DFT results

rhombohedral TlLuO2 (R-3m) / r²SCAN+rVV10, harmonic, at constant volume / harmonic heat capacity C_V at 298 K (r2SCAN) 86.0 J/(mol K)
monoclinic BaTeF6 (Pm) / a learned potential, harmonic, on a structure that the potential relaxed and DFT didn't / edge ratio ν_high/ν_low of the lowest-lying vibrational band gap predicted by an ML potential (1 for a gapless spectrum) 1.03 / MLIP zero-point energy E_ZPE 46.7 meV atom⁻¹ / S_vib (298 K, MLIP) 227.2 J/(mol K)
monoclinic NbAs2 (C2/m) / PBEsol / direction-averaged CLTE at room temperature 6.872 ppm/°C / Grüneisen γ(300 K) 1.318 / isobaric heat capacity C_p at room temperature 69.72 J/(mol K) / S_298.15 85.50 J/(mol K)
rhombohedral GeIr2Se3 (R-3), element: Ge / a learned potential, harmonic, on a structure that the potential relaxed and DFT didn't / edge ratio ν_high/ν_low of the lowest-lying vibrational band gap predicted by an ML potential (1 for a gapless spectrum) 1 / MLIP zero-point energy E_ZPE 33.0 meV atom⁻¹ / S_vib (298 K, MLIP) 189.0 J/(mol K) / average vibrational frequency of Ge from a machine-learning potential 186 1/cm / √⟨u²⟩ per Cartesian direction for Ge at T = 298 K (machine-learned force field) 0.071 Å
L12 PtAu3 / PET-OMAD-S (machine-learned potential) / direction-averaged CLTE at room temperature 12.97 ppm/°C / Grüneisen γ(300 K) 2.945 / isobaric heat capacity C_p at room temperature 100.96 J/(mol K) / S_298.15 179.52 J/(mol K)
Cu3Au-type Pt3Sn, pressurized to 3 GPa / PET-OMAD-S (machine-learned potential) / lowest zone-centre optic mode frequency (negative when imaginary) 94.96 1/cm / direction-averaged CLTE at room temperature 11.08 ppm/°C / Grüneisen γ(300 K) 2.805 / isobaric heat capacity C_p at room temperature 99.76 J/(mol K) / S_298.15 168.80 J/(mol K)
ThB2C2 (P4/mbm) / r²SCAN, harmonic / upper edge divided by lower edge of the lowest-frequency gap in the r2SCAN phonon spectrum (set to 1 without a gap) 1.1 / r2SCAN zero-point vibrational energy 102.5 meV atom⁻¹ / DFT (r2SCAN) vibrational entropy at T = 298 K 73.0 J/(mol K)
CsBiFe2O5 (P2/c) / PET-OMat, harmonic (on a structure that the potential relaxed and DFT didn't) / edge ratio ν_high/ν_low of the lowest-lying vibrational band gap predicted by an ML potential (1 for a gapless spectrum) 1.09 / MLIP zero-point energy E_ZPE 50.3 meV atom⁻¹ / S_vib (298 K, MLIP) 241.2 J/(mol K) / harmonic heat capacity at 298 K by a learned potential 189.0 J/(mol K)
trigonal GaB2P3 (P3m1) / PET-OMAD-S (machine-learned potential) / S_298.15 97.86 J/(mol K)
cubic NaLi2In (Fm-3m) / a learned potential, quasi-harmonic to first order, at constant pressure, on a structure that the potential relaxed and DFT didn't / molar heat capacity C_p at room temperature using a machine-learning force field 96.8 J/(mol K)
tetragonal LiPdH (P4/mmm) / PBEsol, quasi-harmonic to first order, at constant pressure, with the electrons' part, if any / isobaric heat capacity C_p at room temperature (PBEsol) 57.0 J/(mol K)
rhombohedral Li3Ga2 (R-3m) / PET-OMAD-S (machine-learned potential) / lowest zone-centre optic mode frequency (negative when imaginary) 135.5 1/cm / direction-averaged CLTE at room temperature 30.02 ppm/°C / linear thermal expansion coefficient perpendicular to the c axis at room temperature 28.56 ppm/°C / c-axis coefficient of thermal expansion (CTE) at room temperature 32.93 ppm/°C / Grüneisen γ(300 K) 1.384 / isobaric heat capacity C_p at room temperature 114.40 J/(mol K)
cubic SrMoO3 / PBEsol+Gutzwiller / ratio of the Gutzwiller effective mass to the band mass 1.07 / electronic specific heat coefficient per formula unit (Gutzwiller approximation) 5.4 mJ/(mol K²) / √⟨m_z²⟩ on the most magnetic site (DFT+Gutzwiller) 1.62 Bohr magnetons; vs measured: SrMoO3 (Imma): Sommerfeld coefficient 7.9 mJ/(mol K²) (roughly, from the heat capacity, on single crystals)
orthorhombic RbNaCu2O4 (Pmmn) / r²SCAN+rVV10, harmonic / upper edge divided by lower edge of the lowest-frequency gap in the r2SCAN phonon spectrum (set to 1 without a gap) 1.27 / r2SCAN zero-point vibrational energy 60.2 meV atom⁻¹ / DFT (r2SCAN) vibrational entropy at T = 298 K 192.8 J/(mol K)
rhombohedral BeZnS2 (R3m) / PBEsol / S_298.15 88.44 J/(mol K)
tetragonal NaLi2P2 (I4/mmm) / PBEsol, harmonic / top-to-bottom frequency ratio of the lowest-lying gap in the PBEsol phonon spectrum (1 when there is no gap) 1.41 / PBEsol zero-point energy 47.4 meV atom⁻¹ / vibrational entropy at 298 K (PBEsol) 123.5 J/(mol K) / constant-volume heat capacity at 298 K (PBEsol, harmonic approximation) 108.0 J/(mol K)
B1 RbCl / PBE / direction-averaged CLTE at room temperature 42.01 ppm/°C / Grüneisen γ(300 K) 1.654 / isobaric heat capacity C_p at room temperature 52.18 J/(mol K) / S_298.15 98.44 J/(mol K); vs measured: linear thermal expansion coefficient 36.1 10⁻⁶/K (300 K), Grüneisen parameter 1.57 (NaCl structure, 298 K, thermal expansion data), heat capacity 52.3 J/(mol K) (298.15 K), standard entropy 95.9 J/(mol K) (B1, 298.15 K)
Au2Bi (Fd-3m), at 6 GPa / PBEsol / lowest zone-centre optic mode frequency (negative when imaginary) 16.10 1/cm / direction-averaged CLTE at room temperature 11.99 ppm/°C / Grüneisen γ(300 K) 2.701 / isobaric heat capacity C_p at room temperature 76.29 J/(mol K) / S_298.15 157.44 J/(mol K)
trigonal CdZnSSe (P3m1) / PBEsol / S_298.15 149.08 J/(mol K)
In2Si2O7 (C2/m) / PBEsol / direction-averaged CLTE at room temperature 2.172 ppm/°C / Grüneisen γ(300 K) 0.438 / isobaric heat capacity C_p at room temperature 189.5 J/(mol K) / S_298.15 189.6 J/(mol K)
cubic ordered CaTe0.25S0.75 (Pm-3m) / PET-OMAD-S (machine-learned potential) / direction-averaged CLTE at room temperature 16.02 ppm/°C / Grüneisen γ(300 K) 1.617 / isobaric heat capacity C_p at room temperature 48.10 J/(mol K) / S_298.15 65.66 J/(mol K)
orthorhombic NiIr2Be3 (Cmcm), element: Ni / a learned potential, harmonic, on a structure that the potential relaxed and DFT didn't / edge ratio ν_high/ν_low of the lowest-lying vibrational band gap predicted by an ML potential (1 for a gapless spectrum) 1.66 / MLIP zero-point energy E_ZPE 58.3 meV atom⁻¹ / S_vib (298 K, MLIP) 130.8 J/(mol K) / average vibrational frequency of Ni from a machine-learning potential 215 1/cm / √⟨u²⟩ per Cartesian direction for Ni at T = 298 K (machine-learned force field) 0.061 Å
hexagonal CaAgSb (P6_3mc) / a learned potential, quasi-harmonic to first order, at constant pressure, on a structure that the potential relaxed and DFT didn't / molar heat capacity C_p at room temperature using a machine-learning force field 75.0 J/(mol K)
tetragonal LaRh2Si2 (I4/mmm) / PET-OMAD-S (machine-learned potential) / lowest zone-centre optic mode frequency (negative when imaginary) 118.0 1/cm / direction-averaged CLTE at room temperature 5.081 ppm/°C / Grüneisen γ(300 K) 0.897 / isobaric heat capacity C_p at room temperature 113.60 J/(mol K) / S_298.15 145.55 J/(mol K)
rock-salt CaSe (Fm-3m) / PBEsol / direction-averaged CLTE at room temperature 14.64 ppm/°C / Grüneisen γ(300 K) 1.468 / isobaric heat capacity C_p at room temperature 48.48 J/(mol K) / S_298.15 69.86 J/(mol K); vs measured: heat capacity 11.5 cal/(mol K) (298.15 K), standard entropy 69.1 J/(mol K) (298 K)
NaCl-type CaTe / PBEsol / direction-averaged CLTE at room temperature 15.52 ppm/°C / Grüneisen γ(300 K) 1.475 / isobaric heat capacity C_p at room temperature 49.22 J/(mol K) / S_298.15 80.98 J/(mol K); vs measured: standard entropy 80.8 J/(mol K) (B1, 298.15 K)
tetragonal RbAuBr3 (I4/mmm) / PBEsol, harmonic / top-to-bottom frequency ratio of the lowest-lying gap in the PBEsol phonon spectrum (1 when there is no gap) 1.19 / PBEsol zero-point energy 14.6 meV atom⁻¹ / vibrational entropy at 298 K (PBEsol) 285.5 J/(mol K) / constant-volume heat capacity at 298 K (PBEsol, harmonic approximation) 122.5 J/(mol K)
zinc-blende ZnS (F-43m), at 7.5 GPa / PBEsol / Grüneisen γ(300 K) 0.431 / isobaric heat capacity C_p at room temperature 43.92 J/(mol K) / S_298.15 56.56 J/(mol K); vs measured: ZnS (sphalerite, F-43m) at ambient pressure: heat capacity 11 cal/(mol K) (298 K), standard entropy 57.7 J/(mol K) (298.15 K); ZnS (zincblende, F-43m) at ambient pressure: Grüneisen parameter -0.14 (low-temperature limit, from thermal expansion)
rock-salt TiN (Fm-3m) / PET-OMAD-S (machine-learned potential) / direction-averaged CLTE at room temperature 5.597 ppm/°C / Grüneisen γ(300 K) 1.455 / isobaric heat capacity C_p at room temperature 36.76 J/(mol K) / S_298.15 30.28 J/(mol K); vs measured: linear thermal expansion coefficient 9.3 10⁻⁶/K (293 to 1273 K), heat capacity 36.8 J/(mol K) (cubic), standard entropy 7.24 cal/(mol K) (298 K, nonstoichiometric compound)
rhombohedral YTlTe2 (R-3m) / PBEsol / lowest zone-centre optic mode frequency (negative when imaginary) 46.87 1/cm / direction-averaged CLTE at room temperature 17.90 ppm/°C / linear thermal expansion coefficient perpendicular to the c axis at room temperature 14.88 ppm/°C / c-axis coefficient of thermal expansion (CTE) at room temperature 23.93 ppm/°C / Grüneisen γ(300 K) 1.553 / isobaric heat capacity C_p at room temperature 100.40 J/(mol K)
half-Heusler TaFeSb (F-43m), element: Sb / r²SCAN, harmonic / upper edge divided by lower edge of the lowest-frequency gap in the r2SCAN phonon spectrum (set to 1 without a gap) 1.14 / r2SCAN zero-point vibrational energy 36.3 meV atom⁻¹ / DFT (r2SCAN) vibrational entropy at T = 298 K 88.8 J/(mol K) / mean vibration frequency of antimony atoms with the r²SCAN meta-GGA 174 1/cm / ⟨F⟩_Sb (r²SCAN) 237 N/m / RMS displacement of Sb along one axis at 0 K (r2SCAN) 0.0302 Å
monoclinic KNaI2O6 (Pc), element: K / a learned potential, harmonic, at constant volume, on a structure that the potential relaxed and DFT didn't / harmonic heat capacity at 298 K by a learned potential 201 J/(mol K)